Q: What does PBEsol give for YNi4Cu (space group P-6m2, #187) (remark: the magnetic order is undecided)?
A: The maximum on-site magnetic moment is 0.12 μ_B, the net magnetization is 0.06 T, the magnitude of the spin polarization at the Fermi level is 25 % and the E(lowest non-FM order) − E(FM) is 0.0 meV per magnetic atom.

Task: estimate the SevenNet-l3i5 (machine-learned potential) result for CsGaSeTe (space group Pmm2, #25).
Answer: lowest optical phonon frequency at Γ (imaginary shown as negative) 31.38 cm^-1

Task: estimate the PBEsol result for SnSiO4 (space group I41md).
Answer: mh* (harmonic average over directions) 1.369 mₑ, G_VRH 94.95 GPa, VRH Young's modulus 248.4 GPa, highest zone-center phonon frequency of the computed cell 854.9 cm^-1, ν_VRH 0.308 and speed of sound (longitudinal, polycrystalline) 7.677 km s⁻¹

Measurements on InCrO3 (Pnma) find an ordered moment of 2.5 μB (for Cr, at 1.5 K, by neutron diffraction, on a polycrystal).
Q: What does r²SCAN+U+rVV10 give for InCrO3 (space group R-3, #148) (remark: the magnetic order is undecided)?
A: The maximum on-site magnetic moment is 2.46 μ_B, the net magnetization is 0.63 T and the E(lowest non-FM order) − E(FM) is 0.0 meV per magnetic atom.

Task: estimate the GW (G0W0 from PBEsol) result for O3-NaScO2 (space group R-3m) (at 2 GPa).
Answer: calculated VBM–CBM gap 6.50 eV

Experimentally, unstrained TiN (rock-salt, Fm-3m) has a resistivity of 25 μΩ cm.
Task: estimate the PBEsol result for titanium mononitride (TiN) (space group Fm-3m, #225) (cell parameters taken from TiC).
Answer: electrical resistivity at 300 K 20.3 μΩ·cm

Q: What does r2SCAN give for BaFe2Al9 (space group P6/mmm, #191)?
A: The volume is 18.1 Å³ per atom.

Task: estimate the PBEsol result for zinc-blende aluminum arsenide (uniaxial ε_[111] = +2.25%, ε⊥ = 0).
Answer: strain-induced change in total energy 4.911 meV/atom and longitudinal stress in uniaxial tension (+) or compression (−) 3.050 GPa

Q: What does r²SCAN+rVV10 give for Lu2ZrSb2 (space group P4/nmm, #129)?
A: The maximum plasma frequency over all directions is 3.25 eV and the plasma frequency anisotropy ωp,mid/ωp,min is 4.6.

Task: estimate the r2SCAN result for V3H2 (space group C2/m).
Answer: magnetization M 0.00 μB per atom

Task: estimate the PBE result for Au2BeAl (space group P21, #4).
Answer: ρ 11.84 g/cm3, energy relative to competing phases 47 meV/atom, cohesive energy 3.54 eV atom⁻¹ and electronic density of states at the Fermi level N(EF) 0.21 per eV per atom

Task: estimate the HSE06@PBE result for the (11-20) surface of cesium hexafluorobismuthate (CsBiF6) (space group R-3, #148) (8.0 Å slab).
Answer: calculated direct gap Eg,dir 5.583 eV

Q: What does r2SCAN give for pyrochlore Lu2Pt2O7?
A: The volume is 11.7 Å³ per atom.

Task: estimate the PET-OMat-S+D3(BJ) (machine-learned potential) result for InGa2Al3As6 (space group Cm) (-1.5% biaxial strain in the (001) plane, other dimensions held).
Answer: strain-induced change in total energy 5.613 meV/atom and average in-plane normal stress (+ tensile, − compressive) -2.636 GPa

Q: What does r²SCAN+rVV10 give for KBa2Cu3As3 (space group P-62m, #189)?
A: The enthalpy of formation is -0.73 eV atom⁻¹.

Task: estimate the r2SCAN result for Lu3Mg3Ga2B (space group P-62m, #189) (without spin polarization).
Answer: volume 19.6 Å³ per atom

Q: What does PBE+D3 give for GaAlN2 (space group P4/mmm) (+2.4% biaxial strain in the (001) plane, other dimensions held)?
A: The strain-induced change in total energy is 16.30 meV/atom and the average in-plane normal stress (+ tensile, − compressive) is 11.49 GPa.

Q: What does r²SCAN0 give for GaTaF6 (space group Fm-3m, #225)?
A: The volume is 23.4 Å³ per atom.

Q: What does r2SCAN give for copper disulfide (CuS2) (space group R-3m, #166)?
A: The enthalpy of formation is -0.15 eV atom⁻¹.

Q: What does r2SCAN give for B2 RuGa?
A: The λe-ph is 0.508 and the mean free path of electrons at 300 K is 5.898 nm.

Q: What does r2SCAN give for CePt2B (space group P6222, #180)?
A: The magnetization M is 0.25 μB per atom.

Q: What does HSE06 give for KICl (space group I4/mmm, #139)?
A: The calculated direct band gap is 2.70 eV.

Q: What does r2SCAN give for CoNiBe2 (space group R-3m)?
A: The ρ is 6.59 g/cm3, the energy relative to competing phases is -3 meV/atom, the cohesive energy is 4.60 eV atom⁻¹ and the electronic density of states at the Fermi level N(EF) is 0.30 per eV per atom.

Task: estimate the r²SCAN+rVV10 result for Lu3Br8 (space group P-3m1, #164).
Answer: maximum on-site magnetic moment 0.13 μ_B, net magnetization 0.03 T, magnitude of the spin polarization at the Fermi level 68 % and E(lowest non-FM order) − E(FM) 8 meV per magnetic atom